Simulation summary

Calculations on orthorhombic CuPbF7 (space group Imma) with DFT (PBE) yield an atomic volume of 17.3 Å³ per atom.
Calculations on hexagonal RhRu3 (space group P-6m2) with PET-OMat-S (machine-learned potential) yield a VRH shear modulus G of 153.9 GPa, a Hill-averaged Young's modulus of 390.6 GPa, an elastic stiffness coefficient c11 of 508.6 GPa, an elastic stiffness coefficient c12 of 169.8 GPa, an elastic stiffness coefficient c13 of 156.8 GPa and an elastic stiffness coefficient c33 of 555.5 GPa.
Calculations on orthorhombic ZrCs2Te3 (space group Cmcm) with HSEsol yield a theoretical electronic band gap of 1.31 eV.
With DFT (r2SCAN), we obtain for orthorhombic Cu4U3Ge4 (space group Immm) a maximum local magnetic moment of 2.44 Bohr magnetons, a volume magnetization μ0M of 0.00 T, a Fermi-level spin polarization magnitude of 0.0 % and an energetic preference for ferromagnetism over the lowest-lying alternative ordering of -36 meV per magnetic atom. Experimentally, it has a net moment of 0.464 μB/atom (along a, on a single crystal).
Calculations on tetragonal AgSiBS4 (space group I-4) with DFT (r2SCAN) yield a ρ of 3.50 g/cc, a formation energy with respect to competing phases of 25 meV/atom and a crystal binding energy relative to isolated atoms of 4.15 eV per atom.
With DFT (PBEsol), we obtain for tetragonal CoMnSmSi2 (space group I-4m2) a formation energy from the elements of -0.70 eV per atom.
With HSE06 with spin-orbit coupling, we obtain for orthorhombic CuLaGeTe3 (space group Cmcm) a minimum direct gap minus fundamental gap from HSE06 with spin-orbit coupling of 0.39 eV and a spin–orbit lowering of the HSE06 gap Eg of 0.02 eV.
With r2SCAN, from the Fermi surface, we obtain for tetragonal In3Ir (space group P4_2/mnm) an average plasma frequency ωp of 2.12 eV.
With PBEsol+D3(BJ), we obtain for rhombohedral LaKTe2 (space group R-3m) a theoretical min. direct gap of 2.046 eV.
With r2SCAN+rVV10 with independent particles and G0W0's gap, we obtain for orthorhombic BeO2H2 (space group P2_12_12_1) (gap: G0W0, wavelength: 157, thickness: 500) a polarization-dependent absorption edge shift of 0.54 eV, an absorption coefficient at 157 nm of 0.00 per μm, an independent-particle electronic dielectric constant of 2.19 and an Abbe's number of 122.4.
With DFT (PBEsol), we obtain for the (100) surface of PtAl2 (space group I4/mcm) (12.2 Å film) a theoretical electronic band gap of 0.00 eV. Measurements on bulk PtAl2 (Fm-3m) find a band gap of 0 eV (a metal, no gap).
Calculations on Cs2NaMoF6 (space group Fm-3m) with r2SCAN+U, quasi-harmonic to first order yield an average linear thermal expansion coefficient at 300 K (r2SCAN+U) of 28.6 ppm/°C and an average Grüneisen parameter at 300 K (r2SCAN+U) of 1.59.
With hybrid DFT (HSE06), we obtain for triclinic AgNaAs2S4 (space group P1) a theoretical min. direct gap of 1.95 eV.
With PET-OMAD-S (machine-learned potential), we obtain for InAl3N2As2 (space group P-4m2) a lowest optical phonon frequency at Γ (imaginary shown as negative) of 49.10 cm^-1.
Calculations on rhombohedral Nb4Li2O11 (space group R3c) with DFT (r2SCAN) yield a ρ of 4.54 g/cc, a formation energy with respect to competing phases of 47 meV/atom and a crystal binding energy relative to isolated atoms of 6.33 eV per atom.
With DFT (r2SCAN), we obtain for orthorhombic ZnLi4PF3 (space group Cmcm) a ρ of 3.06 g/cc, a formation energy with respect to competing phases of 87 meV/atom and a crystal binding energy relative to isolated atoms of 3.78 eV per atom.